La3Pd4Zn2 (space group C2/m, #12) | r2SCAN | plasma frequency 3.36 eV | √⟨v_F²⟩ 3.88 ×10⁵ m/s | ρ·λ 18.4 ×10⁻¹⁶ Ω m² | ωp,min 2.90 eV | plasma frequency along the direction where it is highest 3.74 eV | resistivity scaling figure of merit ρλ for the best axis 15.4 ×10⁻¹⁶ Ω m²
Ag5Au7 (space group C2/m, #12) | r2SCAN | plasma frequency 7.41 eV | √⟨v_F²⟩ 12.0 ×10⁵ m/s | ρ·λ 11.0 ×10⁻¹⁶ Ω m² | ωp,min 7.08 eV | plasma frequency along the direction where it is highest 7.63 eV | resistivity scaling figure of merit ρλ for the best axis 10.5 ×10⁻¹⁶ Ω m²
CaRh6Ge3Si (space group P-6m2) | r2SCAN | plasma frequency 3.24 eV | √⟨v_F²⟩ 3.82 ×10⁵ m/s | ρ·λ 20.4 ×10⁻¹⁶ Ω m² | ωp,min 3.17 eV | plasma frequency along the direction where it is highest 3.36 eV | resistivity scaling figure of merit ρλ for the best axis 20.4 ×10⁻¹⁶ Ω m²
CoPt5Cu4 (space group P4/mmm, #123) | r2SCAN | plasma frequency 6.31 eV | √⟨v_F²⟩ 5.73 ×10⁵ m/s | ρ·λ 8.06 ×10⁻¹⁶ Ω m² | ωp,min 4.93 eV | plasma frequency along the direction where it is highest 6.90 eV | resistivity scaling figure of merit ρλ for the best axis 6.48 ×10⁻¹⁶ Ω m²
NiCr3(PO4)6 (space group P1, #1) | r2SCAN+U | plasma frequency 0.37 eV | √⟨v_F²⟩ 0.67 ×10⁵ m/s | ρ·λ 263 ×10⁻¹⁶ Ω m² | ωp,min 0.32 eV | plasma frequency along the direction where it is highest 0.44 eV | resistivity scaling figure of merit ρλ for the best axis 204 ×10⁻¹⁶ Ω m²
Hf6MoPt (space group I4/mmm, #139) | r2SCAN | plasma frequency 3.49 eV | √⟨v_F²⟩ 2.99 ×10⁵ m/s | ρ·λ 13.2 ×10⁻¹⁶ Ω m² | ωp,min 2.65 eV | plasma frequency along the direction where it is highest 3.84 eV | resistivity scaling figure of merit ρλ for the best axis 11.2 ×10⁻¹⁶ Ω m²
YSc2Cu (space group Pnma, #62) | r2SCAN | plasma frequency 0.95 eV | √⟨v_F²⟩ 1.20 ×10⁵ m/s | ρ·λ 73.3 ×10⁻¹⁶ Ω m² | ωp,min 0.76 eV | plasma frequency along the direction where it is highest 1.12 eV | resistivity scaling figure of merit ρλ for the best axis 61.1 ×10⁻¹⁶ Ω m²
CrMn (space group Pm-3m, #221) | r2SCAN | plasma frequency 5.21 eV | √⟨v_F²⟩ 4.70 ×10⁵ m/s | ρ·λ 9.40 ×10⁻¹⁶ Ω m² | degree of transport spin polarisation 61 %
RhSi (space group P21/c) | r2SCAN | plasma frequency 1.40 eV | √⟨v_F²⟩ 3.78 ×10⁵ m/s | ρ·λ 98.0 ×10⁻¹⁶ Ω m² | ωp,min 1.20 eV | plasma frequency along the direction where it is highest 1.64 eV | resistivity scaling figure of merit ρλ for the best axis 74.4 ×10⁻¹⁶ Ω m²; vs measured: RhSi (P213): plasma energy 1.39 eV (Drude fit to the optical conductivity from reflectivity)
Y2MgPd (space group P4/mmm) | r2SCAN | plasma frequency 3.89 eV | √⟨v_F²⟩ 4.96 ×10⁵ m/s | ρ·λ 16.7 ×10⁻¹⁶ Ω m² | ωp,min 3.24 eV | plasma frequency along the direction where it is highest 4.17 eV | resistivity scaling figure of merit ρλ for the best axis 14.9 ×10⁻¹⁶ Ω m²
Sc4MnPt5 (space group P4/mmm, #123) | r2SCAN | plasma frequency 6.19 eV | √⟨v_F²⟩ 7.32 ×10⁵ m/s | ρ·λ 9.73 ×10⁻¹⁶ Ω m² | ωp,min 5.61 eV | plasma frequency along the direction where it is highest 6.47 eV | resistivity scaling figure of merit ρλ for the best axis 9.04 ×10⁻¹⁶ Ω m²
MgAu6Zn5 (space group Immm, #71) | r2SCAN | plasma frequency 8.22 eV | √⟨v_F²⟩ 13.4 ×10⁵ m/s | ρ·λ 10.0 ×10⁻¹⁶ Ω m² | ωp,min 7.80 eV | plasma frequency along the direction where it is highest 8.48 eV | resistivity scaling figure of merit ρλ for the best axis 9.41 ×10⁻¹⁶ Ω m²